Computed values

tantalum digermanide in Fddd, orthorhombic by GGA-PBEsol => cell volume per atom 15.9 Å³ per atom [experiment: TaGe2 (P6222): volume = 15.79 Å³/atom (diffraction)]
Al$_3$As$_2$Sb in I$\bar{4}$m2, tetragonal, at 6 GPa by r²SCAN => softest optical mode frequency at q = 0 (negative if unstable) 67.58 1/cm, average lattice thermal conductivity at 300 K 41.53 W m-1 K-1, lattice thermal conductivity κ$_⊥$ (normal to c) at 300 K 46.80 W m-1 K-1, mean phonon thermal conductivity κ$_{ph}$ at 300 K, excluding phonon-isotope scattering 42.12 W m-1 K-1
pseudobrookite magnesium dititanate, substitutional Ni impurity at the Mg site (Ni$_{\mathrm{Mg}}$) by r2SCAN with HSE06 band edges => FWHM at 300 K of the luminescence from electron capture by a centre of charge +1 0.58 eV
TiPt$_6$Al in Fm$\bar{3}$m, cubic by r²SCAN => heat of formation -0.83 eV per atom
CsAgBiBr$_6$ in C2, monoclinic by r2SCAN+rVV10 => zz component of the Cs electric-field-gradient tensor in its principal axis system -3.33 ×10²¹ V/m², EFG asymmetry (Cs) 0.04, Cs quadrupolar coupling magnitude 0.276 MHz, frequency of the uppermost Cs NQR line 0.059 MHz, zz component of the Ag electric-field-gradient tensor in its principal axis system -4.99 ×10²¹ V/m², EFG asymmetry (Ag) 0.07
calcite-type manganese carbonate by r²SCAN => modulus of elasticity in shear (isotropic) 47.3 GPa, orientation-averaged Young's modulus 124 GPa, isotropic Poisson's ratio 0.311, C11 216 GPa, C12 91.4 GPa, C13 73.4 GPa [experiment: C11 = 224 GPa (Brillouin scattering), C12 = 93 GPa (Brillouin scattering), C13 = 76 GPa (Brillouin scattering)]
SrMoAsO$_6$ in P312, trigonal by r2SCAN+U => average atomic basin volume of strontium from Bader analysis 17.8 Å^3, average atomic basin volume of molybdenum from Bader analysis 9.6 Å^3, average atomic basin volume of arsenic from Bader analysis 5.9 Å^3, average atomic basin volume of oxygen from Bader analysis 14.5 Å^3
LaAu$_3$Bi in Cmcm, orthorhombic by r²SCAN => ε$_1$ at 633 nm -5.4, ε$_2$ at 633 nm 18
Pd$_2$AgGa in P4/mmm, tetragonal by PET-OMat-S (machine-learned potential) => G$_{Hill}$ 40.60 GPa, Young's modulus (Voigt–Reuss–Hill average) 109.7 GPa, C11 171.1 GPa, C12 91.09 GPa, C13 106.9 GPa, C33 150.3 GPa
ScZn3 in Fm-3m by r²SCAN => cell volume per atom 15.7 Å³ per atom
Ca2NiZn in P21/m, (001) surface, ending in Ca over Zn by r²SCAN => electron work function 2.55 eV
SrZnSbF in P4/nmm, tetragonal, holes in the valence band by r2SCAN with spin–orbit coupling (remark: The undoped crystal's own electrons and holes change the coefficient by 10 μV/K or more up to 10¹⁹ per cm³ at 300 K, up to 10²⁰ at 600 K and up to 10²⁰ at 900 K, and the second set's often at heavier doping and lower temperature too. Those values, of which some even have their sign reversed, hang on the gap, and on giving electrons and holes the same relaxation time. r2SCAN usually makes a gap too narrow. HSE06 gives these bands a gap of 0.35 eV) => max. power factor/τ (T = 300 K) 13 ×10¹⁰ W/(m K² s), max. power factor/τ (T = 600 K) 35 ×10¹⁰ W/(m K² s), max. power factor/τ (T = 900 K) 56 ×10¹⁰ W/(m K² s)
La$_6$Al$_7$ in R$\bar{3}$m, rhombohedral by r²SCAN => heat of formation -0.42 eV per atom
BaSrZnAs$_2$(100) slab in Cmc2$_1$, orthorhombic, outermost layer BaSrZnAs$_2$, subsurface BaSrZnAs$_2$, from the bulk band edges by HSE => surface electron affinity χ 2.56 eV
CuIn2SbO6 in R3 by r²SCAN => cell volume per atom 12.5 Å³ per atom
half-Heusler TiRhSb in F$\bar{4}$3m, cubic by r²SCAN => compression modulus 155 GPa
ordered ZrAsTe$_{0.5}$Se$_{0.5}$ in Imm2, orthorhombic by r²SCAN => compression modulus 93 GPa
NbWS4 in R3m by HSE06+D3(BJ) => electronic DOS in a window of about ±0.2 eV centered on the Fermi energy 0.318 states/eV per atom
V$_2$Fe$_2$C$_3$ in C2/m, monoclinic, double counting: fixed, bands: r2scan, kelvin: 600 by r2SCAN+DMFT at 600 K with a fixed double counting => magnetic-ion PDOS normalized to the total DOS at the poorer DMFT gap edge (0 when the gap is absent or determined by a wide band) 0.00 %
Na$_3$VS$_2$Se$_2$ in Fmm2, orthorhombic by PET-OMAD-S (machine-learned potential) => cell volume per atom 22.7 Å³ per atom
HoH3 in P-3c1 by r2SCAN with spin–orbit coupling (remark: The undoped crystal's own electrons and holes change the coefficient by 10 μV/K or more up to 10¹⁹ per cm³ at 300 K, up to 10¹⁹ at 600 K and up to 10²⁰ at 900 K, and the second set's often at heavier doping and lower temperature too. Those values hang on the gap, and on giving electrons and holes the same relaxation time. r2SCAN usually makes a gap too narrow. In the DFT code and without spin-orbit coupling, HSE06 gives these bands a gap of 0.18 eV) => a-axis electrical conductivity per relaxation time σ/τ of the undoped material at 300 K 1.6 ×10¹⁸ per Ω m s, a-axis electrical conductivity per relaxation time σ/τ of the undoped material at 600 K 3.3 ×10¹⁸ per Ω m s, a-axis electrical conductivity per relaxation time σ/τ of the undoped material at 900 K 5.2 ×10¹⁸ per Ω m s, undoped conductivity σ along lattice vector c divided by scattering time τ at 300 K 1.6 ×10¹⁸ per Ω m s, undoped conductivity σ along lattice vector c divided by scattering time τ at 600 K 3.4 ×10¹⁸ per Ω m s, undoped conductivity σ along lattice vector c divided by scattering time τ at 900 K 5.2 ×10¹⁸ per Ω m s
lithium triflate in P2$_1$/c, monoclinic by r2SCAN+rVV10 => average on-site force constant of Li 76 N/m, average on-site force constant of C 770 N/m, average on-site force constant of S 1283 N/m, average on-site force constant of O 400 N/m, average on-site force constant of F 282 N/m
Mg3CrTa3N8 in R-3m by r2SCAN with spin–orbit coupling => orbital magnetic moment of tantalum with spins along the a axis -0.005 μ_B
BeZnGe$_2$As$_4$ in I$\bar{4}$, tetragonal, missing As atom (v$_{\mathrm{As}}$) by DD-RSH-CAM => (1+/0) defect level above the top of the valence band 0.27 eV, (1+/0) defect level below the bottom of the conduction band 1.07 eV, (0/1−) defect level above the top of the valence band 0.57 eV, (0/1−) defect level below the bottom of the conduction band 0.77 eV
ZnNi$_9$O$_{10}$ in P$\bar{1}$, triclinic by r2SCAN+U => magnetic moment 0.00 Bohr magnetons per atom
ZrGe$_{1-x}$Si$_x$ (x = 0.25) in Pnma, orthorhombic, chemically disordered alloy by r²SCAN => ΔH$_{mix}$ 4.4 meV per atom, alloy interaction parameter 0.047 eV per shared site, crystal density 6.85 g cm⁻³, volume expansion relative to Vegard's rule -0.1 %
amorphous HfO2, Li on Hf's site, mean over sites by HSE (remark: this method missed its lab check; a learned potential made the glass) => vertical charge transition level above the VBM, charge -2 to -3 3.55 eV, vertical (Franck–Condon) -2 → -3 transition level below the CBM 2.07 eV
Ca$_2$Bi$_2$O$_2$Se$_3$ in C2/m, monoclinic by r²SCAN => r2SCAN-calculated gap in the absence of spin-orbit effects 1.06 eV
Dy3Si2O6Cl5 in C2/m by r²SCAN => shear modulus of elasticity 30.6 GPa, modulus of elasticity in tension 78.7 GPa, lateral contraction ratio ν 0.29, crystal density 4.39 g cm⁻³, bulk modulus 59.4 GPa, universal elastic anisotropy index 1.4
Ba$_3$Zn$_2$O$_5$ in Immm, orthorhombic by r²SCAN => crystal density 6.132 g cm⁻³, average nearest-neighbour interatomic distance 2.231 Å, lattice parameter along the a axis 3.728 Å, length of lattice vector b 4.226 Å, lattice parameter c 21.41 Å, ⟨d$_{NN}$⟩ (Zn site, 4-fold coordination) 2.055 Å
BaRuTeO6 in P312 by HSE => electronic part of the relative permittivity (ε$_{el}$) 3.89, index of refraction (n) 1.97, birefringence Δn 0.327, reflectance in the transparent region below the gap 0.107, α$_e$ 16.2 Å³ per formula unit
Y3ScPd2 in Immm by r²SCAN => occupation n_4d per Y atom 2.0, occupied Y 4d band center relative to the Fermi level -1.61 eV, occupation n_3d per Sc atom 1.7, occupied Sc 3d band center relative to the Fermi level -1.68 eV, occupation n_4d per Pd atom 9.3, occupied Pd 4d band center relative to the Fermi level -3.55 eV